Au2AgZn (No. 123) was studied in SOGGA, where its C33 equals 161.2 GPa, its C44 equals 64.08 GPa, its Poisson's ratio from the Hill-averaged bulk and shear moduli equals 0.413, its polycrystalline longitudinal sound velocity equals 3.571 km/s, its polycrystalline transverse sound velocity equals 1.373 km/s and its Debye temperature from elastic wave velocities equals 184.8 K. Within r2SCAN+U, α-Li3VF6 is found to have an a-axis electron effective mass of 29 m0 and an electron effective mass along the b axis of 40 m0. Within HSE, NaBrO3 (No. 198) is found to have a volume per atom of 15.3 A^3/atom. When it is measured, the volume is 15.09 Å³/atom (diffraction). Within r²SCAN, Zr4BN (No. 74) is found to have a bulk modulus B of 125 GPa. Within r2SCAN+rVV10 with HSE06 band edges, KF (100) on top of K3OI (100), lattice match 2 is found to have a valence band offset (KF relative to K3OI) of -4.79 eV and a conduction band offset (KF relative to K3OI) of 1.25 eV. Within GGA-PBEsol, CuAuSn (No. 139) (ε_[110] = +3%, uniaxial) is found to have a mean density of states in a window of roughly ±0.2 eV centred on E_F of 0.300 states/eV per atom, a strain energy of 3.454 meV atom⁻¹ and a stress along the uniaxial loading direction (positive for tension) of 1.900 GPa. Within r²SCAN, WGe2 (No. 139) is found to have an absorption cross section per particle volume (C_abs/V) for a small sphere immersed in water, 400 to 700 nm of 4.5 μm²/μm³ and an absorption cross section per particle volume (C_abs/V) for a small sphere immersed in water, 700 to 1350 nm of 0.79 μm²/μm³. TaNbV4 (No. 216) was studied in r²SCAN, where its C11 equals 236 GPa, its C12 equals 185 GPa and its C44 equals 21.6 GPa. Within LDA, Cu2CdGeS4 (I-42m) (remark: without LO-TO splitting) is found to have a highest optical phonon frequency at Γ of 375 cm⁻¹. As measured, Cu2CdGeS4 (Pmn21) has a highest zone-centre phonon of 388 cm⁻¹ (powder, 295 K, micro-Raman). Within r2SCAN+rVV10, Fe (100) deposited on LaP (100) is found to have a smallest cross-interface atomic separation of 2.33 Å and an interface dipole (ID) of 0.41 eV. Sc2Zr3Ge4 (No. 14) was studied in r²SCAN, where its Sc 3d orbital occupancy per atom equals 1.8, its DOS-weighted average of E − E_F over occupied Sc 3d states equals -1.62 eV, its Zr 4d orbital occupancy per atom equals 3.1, its DOS-weighted average of E − E_F over occupied Zr 4d states equals -1.94 eV, its Ge 4s orbital occupancy per atom equals 1.4 and its DOS-weighted average of E − E_F over occupied Ge 4s states equals -8.75 eV. Sr(SCN)2 (No. 15) was studied in diffusion Monte Carlo on cohesion (with LDA's fixed nodes, against r2SCAN), where its ΔE_coh (DMC − DFT) equals -0.05 eV atom⁻¹. CaEuFe4Si4 (No. 65) was studied in AM05+U, where its mean density of states in a window of roughly ±0.4 eV centred on E_F equals 1.027 states/eV per atom, its spin polarization near the Fermi level equals -16.71 % and its maximum atom-resolved spin moment equals 6.645 Bohr magnetons. Within r2SCAN+rVV10 shifted to the HSE06 gap, CsThSe2F (P21/m) is found to have a static index of refraction (electronic only) of 2.09, an ion-clamped dielectric constant of 4.35, an index of refraction at 589 nm of 2.19, a zero-frequency electronic birefringence Δn(0) of 0.282, a birefringence (λ = 589 nm) of 0.353 and an Abbe coefficient of 13. ZnIn2SnSb4 (I-42m) was studied in r2SCAN+rVV10, where its G-modulus equals 24 GPa and its Young's modulus (Y) equals 63 GPa. Within r²SCAN, Np2PH2Te (No. 164) is found to have a volume per atom of 18.1 A^3/atom. Within GLLB-SC, Al3GaSe6 (No. 8) (remark: doubtful) is found to have an electron band mass of 0.45 m0. SnF2 (No. 9) was studied in r2SCAN+rVV10, where its calculated spin-orbit-corrected direct band-gap energy equals 3.45 eV. Y2ZnSe (No. 166) was studied in r²SCAN, where its absorption cross section per particle volume (C_abs/V) for a small sphere immersed in water, 400 to 700 nm equals 25 μm²/μm³ and its absorption cross section per particle volume (C_abs/V) for a small sphere immersed in water, 700 to 1350 nm equals 9.8 μm²/μm³. HfFeSi (No. 62) was studied in r²SCAN, where its plasma frequency equals 1.43 eV, its √⟨v_F²⟩ equals 2.46 ×10⁵ m/s, its interconnect figure of merit ρλ equals 64.3 ×10⁻¹⁶ Ω m², its minimum plasma energy ħω_p equals 1.33 eV, its maximum Drude plasma frequency equals 1.59 eV and its figure of merit ρλ along the optimal transport axis equals 53.7 ×10⁻¹⁶ Ω m². Ti2Mn3Co (No. 194) (ISPIN = 1) was studied in r²SCAN, where its ρ_calc equals 7.24 g/cc, its cohesive energy of the solid equals 4.00 eV atom⁻¹ and its total density of states (TDOS) at E_F equals 1.361 per eV per atom. Within r²SCAN, Ti2Si (110) (No. 140) is found to have a surface energy γ of 2.67 J/m^2. MoSe4 (P4/mmm) was studied in r2SCAN+rVV10, where its ρ_calc equals 6.32 g/cc, its E_compound − E_competing phases equals 312 meV atom⁻¹, its cohesive energy of the solid equals 3.50 eV atom⁻¹ and its total density of states (TDOS) at E_F equals 0.43 per eV per atom. emplectite (CuBiS2) was studied in r²SCAN, where its wavenumber of the lowest-lying optical phonon at the Brillouin zone centre (negative if imaginary) equals 26.52 cm⁻¹, its average lattice thermal conductivity at 300 K equals 2.836 W/(m·K) and its lattice thermal conductivity (κ_xx + κ_yy + κ_zz)/3 at 300 K with one isotope per element equals 2.840 W/(m·K). When it is measured, the thermal conductivity is 0.5 W/(m K) (300 K). La4HfAs5 (100) (No. 79) (18.8 Å slab) was studied in TASK (remark: doubtful), where its mean density of states in a window of roughly ±0.2 eV centred on E_F equals 0.257 states/eV per atom. Within r2SCAN+rVV10, K2PtS2 (011) deposited on SnSe (010) [Cmcm] is found to have an interface separation energy of 0.402 J/m^2, a smallest cross-interface atomic separation of 3.17 Å and an interface dipole (ID) of -1.02 eV. Ni5V(PO4)6 (R3) was studied in r2SCAN+U, where its net spin moment equals 0.00 μB per atom. Nb14MoAl (No. 123) was studied in r²SCAN, where its average imaginary part of the interband relative permittivity (800–2500 nm) equals 59. Mo6PtCu (No. 200) was studied in PET-OMAD-S (machine-learned potential), where its volume per atom equals 14.8 A^3/atom. CoOs3 (No. 187) (double counting: fixed, kelvin: 600) was studied in r2SCAN+DMFT at 600 K with a fixed double counting, where its percentage of magnetic-ion-derived states at the poorer edge of the DMFT gap E_g, reported as 0 if E_g is zero or set by a wide band equals 0.00 %. AgGeP (R3m) (on the lattice of AgSiP) was studied in r²SCAN, where its wavenumber of the lowest-lying optical phonon at the Brillouin zone centre (negative if imaginary) equals 62.61 cm⁻¹. Within r2SCAN+rVV10, C7H5Br2O2Re (P21/m) (remark: without LO-TO splitting) is found to have a highest optical phonon frequency at Γ of 3262 cm⁻¹.